First-principles data

Formula, Symmetry, System, Method, Remark, Result, expt.
Zn6Cd2SeTe7, "Pmm2, No. 25", -, DFT-HSE06, -, photon energy at which the absorption coefficient reaches 10 μm⁻¹ 3.013 eV; R(589 nm) 24.57 %; n(589 nm) 2.960; n(193 nm) 1.735, -
Y2ScInO6, "R-3, No. 148", -, B1WC, -, photon energy at which the absorption coefficient reaches 10 μm⁻¹ 6.183 eV; R(589 nm) 10.79 %; n(589 nm) 1.978; imaginary refractive index (589 nm) 0.000; n(193 nm) 2.966; imaginary refractive index (193 nm) 0.386, -
PbGe3Te4, "R3m, No. 160", -, DFT-HSE06, -, photon energy at which the absorption coefficient reaches 10 μm⁻¹ 1.416 eV; R(589 nm) 52.74 %; n(589 nm) 5.061; imaginary refractive index (589 nm) 2.470; n(193 nm) 1.030; imaginary refractive index (193 nm) 2.135, -
LuHfNO2, Imma, -, DFT-r2SCAN, -, photon energy at which the absorption coefficient reaches 10 μm⁻¹ 3.402 eV; R(589 nm) 19.46 %; n(589 nm) 2.577; imaginary refractive index (589 nm) 0.058; n(193 nm) 2.182; imaginary refractive index (193 nm) 1.165, -
Ag3P11, "Cm, No. 8", -, MN15-L, -, photon energy at which the absorption coefficient reaches 10 μm⁻¹ 2.137 eV; R(589 nm) 35.11 %; n(589 nm) 3.857; imaginary refractive index (589 nm) 0.432; n(193 nm) 1.928; imaginary refractive index (193 nm) 2.171, -
Cs6BiSbS6, "R3m, No. 160", -, DFT-r2SCAN, -, photon energy at which the absorption coefficient reaches 10 μm⁻¹ 3.182 eV; R(589 nm) 14.59 %; n(589 nm) 2.236; imaginary refractive index (589 nm) 0.000; n(193 nm) 1.686; imaginary refractive index (193 nm) 1.151, -
CaTiP2O8, "C2/m, No. 12", "+3.6% biaxial strain parallel to (100), zero out-of-plane strain", DFT-r2SCAN, -, photon energy at which the absorption coefficient reaches 10 μm⁻¹ 3.330 eV; R(589 nm) 10.79 %; n(589 nm) 1.978; imaginary refractive index (589 nm) 0.000; n(193 nm) 1.742; imaginary refractive index (193 nm) 0.373, -
As2SSe2, "C2/m, No. 12", pressurized to 1 GPa, r2SCAN+D3(BJ), doubtful, photon energy at which the absorption coefficient reaches 10 μm⁻¹ 1.240 eV, -
SrPb2Te3, "P-3m1, No. 164", keeping the SrCa2Te3 lattice, DFT-HSE06, -, photon energy at which the absorption coefficient reaches 10 μm⁻¹ 2.306 eV; R(589 nm) 41.02 %; n(589 nm) 4.556; imaginary refractive index (589 nm) 0.168; n(193 nm) 0.855; imaginary refractive index (193 nm) 1.563, -
zinc-blende MgTe, -, "-4.5% [111] uniaxial strain, lateral dimensions fixed", DFT (LDA), -, photon energy at which the absorption coefficient reaches 10 μm⁻¹ 3.549 eV; R(589 nm) 21.86 %; n(589 nm) 2.756; imaginary refractive index (589 nm) 0.000; n(193 nm) 1.538; imaginary refractive index (193 nm) 2.577, -
CdHfF6, "P4/mmm, No. 123", P4/mmm atomic arrangement with 33% mixed pairs, DFT-r2SCAN, -, photon energy at which the absorption coefficient reaches 10 μm⁻¹ 6.426 eV; R(589 nm) 3.038 %; n(589 nm) 1.422; imaginary refractive index (589 nm) 0.000; n(193 nm) 1.637; imaginary refractive index (193 nm) 0.147, -
Co2CrGaO6, "R3, No. 146", (0001) plane strained biaxially by -1.6%, DFT-PBEsol, -, photon energy at which the absorption coefficient reaches 10 μm⁻¹ 0.619 eV; R(589 nm) 41.80 %; n(589 nm) 2.190; imaginary refractive index (589 nm) 2.208; n(193 nm) 1.745; imaginary refractive index (193 nm) 1.386, -
Rb3IrH6, "Fm-3m, No. 225", pressurized to 3 GPa, DFT-PBEsol, -, photon energy at which the absorption coefficient reaches 10 μm⁻¹ 4.442 eV; R(589 nm) 12.02 %; n(589 nm) 2.061; imaginary refractive index (589 nm) 0.000; n(193 nm) 1.957; imaginary refractive index (193 nm) 1.449, -
CdGa2Te4, P-42m, on the lattice of MgGa2Te4, DFT-HSE06, -, photon energy at which the absorption coefficient reaches 10 μm⁻¹ 2.418 eV; R(589 nm) 29.49 %; n(589 nm) 3.349; imaginary refractive index (589 nm) 0.291; n(193 nm) 1.766; imaginary refractive index (193 nm) 2.413, unstrained CdGa2Te4 (I-4): refractive index 3 (spectroscopic ellipsometry)
SrMg2Sb2, "I4/mmm, No. 139", -, MN15-L, -, photon energy at which the absorption coefficient reaches 10 μm⁻¹ 1.641 eV; R(589 nm) 42.87 %; n(589 nm) 4.209; imaginary refractive index (589 nm) 1.528; n(193 nm) 0.768; imaginary refractive index (193 nm) 2.035, -
CaCu2HfS4, "I222, No. 23", pressurized to 3 GPa, mTASK, -, photon energy at which the absorption coefficient reaches 10 μm⁻¹ 2.255 eV; R(589 nm) 26.62 %; n(589 nm) 3.102; imaginary refractive index (589 nm) 0.288; n(193 nm) 2.438; imaginary refractive index (193 nm) 1.425, -
SnGeO2, "Pc, No. 7", -, r2SCAN+rVV10, -, photon energy at which the absorption coefficient reaches 10 μm⁻¹ 3.190 eV; R(589 nm) 21.05 %; n(589 nm) 2.696; imaginary refractive index (589 nm) 0.000; n(193 nm) 1.660; imaginary refractive index (193 nm) 1.290, -
TlAlPo2, "I4/mcm, No. 140", "+4.5% biaxial strain parallel to (001), zero out-of-plane strain", HSEsol, -, photon energy at which the absorption coefficient reaches 10 μm⁻¹ 1.811 eV; R(589 nm) 35.66 %; n(589 nm) 3.839; imaginary refractive index (589 nm) 0.672; n(193 nm) 1.300; imaginary refractive index (193 nm) 2.237, -
zircon-type ScVO4, "I4_1/amd, No. 141", -2.4% axial strain in the [001] direction, DFT-r2SCAN, -, photon energy at which the absorption coefficient reaches 10 μm⁻¹ 3.969 eV; R(589 nm) 16.74 %; n(589 nm) 2.385; imaginary refractive index (589 nm) 0.000; n(193 nm) 2.460; imaginary refractive index (193 nm) 1.451, -
RhSnTe, "P2_1/c, No. 14", -, r2SCAN+rVV10, -, photon energy at which the absorption coefficient reaches 10 μm⁻¹ 0.983 eV; R(589 nm) 50.28 %; n(589 nm) 4.650; imaginary refractive index (589 nm) 2.343; n(193 nm) 1.255; imaginary refractive index (193 nm) 2.241, -
CuNbO3, P21/c, "+2% biaxial strain in the (001) plane, other dimensions held", GW (G0W0 from r2SCAN), -, photon energy at which the absorption coefficient reaches 10 μm⁻¹ 1.830 eV; R(589 nm) 33.66 %; n(589 nm) 3.520; imaginary refractive index (589 nm) 0.890; n(193 nm) 2.234; imaginary refractive index (193 nm) 1.473, -
MgPb3S2SeTe, "I4mm, No. 107", +1.6% axial strain in the [110] direction, DFT-r2SCAN, -, photon energy at which the absorption coefficient reaches 10 μm⁻¹ 1.793 eV; R(589 nm) 43.32 %; n(589 nm) 4.579; imaginary refractive index (589 nm) 1.091; n(193 nm) 1.332; imaginary refractive index (193 nm) 1.865, -
Cd5S4Se, "I4/m, No. 87", "+2% [001] uniaxial strain, lateral dimensions fixed", TM, -, photon energy at which the absorption coefficient reaches 10 μm⁻¹ 2.541 eV; R(589 nm) 30.42 %; n(589 nm) 3.450; imaginary refractive index (589 nm) 0.173; n(193 nm) 1.486; imaginary refractive index (193 nm) 1.829, -
CuAg3Zn2Zr2Se8, "C2, No. 5", -, DFT-HSE06, -, photon energy at which the absorption coefficient reaches 10 μm⁻¹ 2.737 eV; R(589 nm) 28.54 %; n(589 nm) 3.293; imaginary refractive index (589 nm) 0.051; n(193 nm) 1.941; imaginary refractive index (193 nm) 1.489, -
AlB2N2P, "P3m1, No. 156", -, DFT-r2SCAN, -, photon energy at which the absorption coefficient reaches 10 μm⁻¹ 3.591 eV; R(589 nm) 20.11 %; n(589 nm) 2.626; imaginary refractive index (589 nm) 0.006; n(193 nm) 3.057; imaginary refractive index (193 nm) 1.012, -